With r2SCAN meta-GGA, we obtain for Ag5Rh2F12 in C2/m a nearest neighbours (Rh–F) of 1.97 Å and a nearest neighbours (Ag–F) of 2.15 Å.
Experiment gives La3CuGeSe7 (P63) a volume of 25.46 Å³/atom (diffraction). Calculations on La3CuGeSe7 in P6_3 with DFT (PBEsol) yield a volume of 24.8 Å³/atom.
With HSE06 hybrid DFT, we obtain for a (100) film of Ca2AgIn (t_film ≈ 10 Å, surface ∥ parent {110}_cubic, outermost Ca → La) a computed band gap of 0.00 eV.
With r2SCAN meta-GGA, we obtain for Sc2Pd5Cu in Pbam a volume of 15.3 Å³/atom.
With r2SCAN meta-GGA, we obtain for BaNi2Al3 in Cmcm an elastic constant (C11) of 139 GPa, an elastic constant (C12) of 76.2 GPa, an elastic constant (C13) of 31.1 GPa, an elastic constant (C22) of 135 GPa, an elastic constant (C23) of 61.8 GPa and an elastic constant (C33) of 197 GPa.
With DFT-LDA, we obtain for KBrF6 in R-3m a shear modulus (Hill average) of 14.12 GPa, a Young's modulus (Hill average) of 37.09 GPa, an elastic constant C11 of 57.43 GPa, an elastic constant C12 of 28.69 GPa and an elastic constant C13 of 15.12 GPa.
With r²SCAN+rVV10, we obtain for PbTcCl6 in C2/m a mean spins with what they induce (Tc) of 3 μB.
Calculations on LaGa6 in P4/mmm with BLYP yield a computed band gap of 0.00 eV.